DFT results

When In₄CdAs₄Se (R3m, no. 160) is calculated with HSE06 with spin–orbit coupling, the intrinsic Saa(300 K) is -394 μV/K, the intrinsic Saa(600 K) is -230 μV/K, the intrinsic Saa(900 K) is -170 μV/K, the Seebeck coefficient along c at zero doping and T = 300 K is -628 μV/K, the Seebeck coefficient along c at zero doping and T = 600 K is -338 μV/K and the Seebeck coefficient along c at zero doping and T = 900 K is -247 μV/K. We ran r2SCAN on Y₂GeO₅ (yttrium oxyorthogermanate) (P2₁/c, no. 14) and found that its hole band mass in a direction inclined at 3° to [001] is 1.5 m0 and its mh* (∥ b) is 4.8 m0. When Ba₃RhC₃N₃ (P6₃/m, no. 176) is calculated with HSE06, the calculated band gap is 0.96 eV. When IrMn₂S₄ (P4₁22, no. 91) is calculated with r2SCAN, the average atomic basin volume of manganese from Bader analysis is 12.1 Å3, the average atomic basin volume of iridium from Bader analysis is 15.6 Å3 and the average atomic basin volume of sulfur from Bader analysis is 22.2 Å3. We ran MS-B86bl on YAl₂ (yttrium dialuminide) (P6/mmm, no. 191) (-1% biaxial strain in the (0001) plane) and found that its mean density of states in a window of roughly ±0.2 eV centred on EF is 0.405 states/eV per atom, its Fermi-surface average of vF is 6.082 10⁵ m/s and its mean in-plane normal stress in the tension-positive convention is -1.630 GPa. When Pt2Sn3 (P63/mmc) is calculated with r2SCAN, the volume is 21.6 Å³ per atom. Experiment gives Pt2Sn3 (P63/mmc) a volume of 21.08 Å³/atom (diffraction). We ran evGW0@r2SCAN on BiSr₄Cs₂SbO₁₀ (C2/m, no. 12) and found that its median energy of optical transitions is 11.21 eV. We ran r2SCAN+rVV10 on IrSrCl₆ (C2/m, no. 12) and found that its magnetic moment at the Ir site is 0.49 Bohr magnetons.